First-principles data

Experiment gives Sn1 Te1 (Fm-3m) a hole mobility of 116 cm²/(V s) (polycrystal, 4.1e+20 carriers per cm³, 295 K, Hall mobility, van der Pauw Hall effect). AMSET without the carriers' screening of phonons (r²SCAN's bands fitted to HSE06's, with spin-orbit coupling) predicts that Sn1 Te1 in Pnma, #62 (temperature: 300, bands: hse06, carriers: holes, doping: 19) has a μh (AMSET, 300 K) of 242 cm2/V·s, a hole drift mobility along the second-best axis at room temperature from AMSET of 315 cm2/V·s, a relative contribution of polar optical phonons to hole scattering in the pure crystal at room temperature of 97 %, a 1/τ_POP (holes, pure crystal, 300 K) of 29.3 per ps, a μh (p = 10¹⁹ cm⁻³, 300 K, AMSET) of 198 cm2/V·s and an electrical conductivity σ computed with AMSET for 10¹⁹ cm⁻³ hole doping at room temperature of 318 S/cm.